{"formula": "2H-WSe2", "sg": "P6_3/mmc, no. 194", "measured": "formation enthalpy -190 kJ/mol (at 298 K)", "xc": "rev-vdW-DF2", "formation enthalpy [eV per atom]": -0.55}
{"formula": "CsFeO2", "sg": "P4_12_12, no. 92", "xc": "GGA-PBE", "volumetric mass density [g/cm^3]": 4.84, "E_compound − E_competing phases [meV atom⁻¹]": -137, "E_coh [eV per atom]": 4.47}
{"formula": "K2Te", "sg": "Fm-3m", "xc": "GGA-PBE", "remark": "doubtful", "reciprocal of the direction-averaged inverse hole effective mass [m_e]": 2.523}
{"formula": "rock-salt InAs", "sg": "Fm-3m, no. 225", "measured": "InAs (F-43m): cohesive energy 130 kcal/mol; InAs (cubic, F-43m): density 5.667 g/cm³ (300 K)", "xc": "GGA-PBE", "volumetric mass density [g/cm^3]": 6.64, "E_compound − E_competing phases [meV atom⁻¹]": 200, "E_coh [eV per atom]": 2.68, "DOS at the Fermi level [per eV per atom]": 0.63}
{"formula": "RbBa2Ta3O10", "sg": "P4/mmm", "xc": "HSE06", "theoretical minimum vertical gap between the valence and conduction bands [eV]": 3.79}
{"formula": "ordered GeTe0.5Se0.5", "sg": "P2_1/m, no. 11", "xc": "r²SCAN+rVV10", "electron band mass [m_e]": 0.25}
{"formula": "B1 PbSe", "case": "at 2 GPa", "measured": "PbSe (rocksalt, Fm-3m) at ambient pressure: band gap 0.26 eV (direct)", "xc": "B3PW91", "theoretical band-gap energy [eV]": 1.00}
{"formula": "γ''-NbNi3", "measured": "volume 12.14 Å³/atom (diffraction)", "xc": "PET-OMAD-S (machine-learned potential)", "V/N [Å3/atom]": 11.9}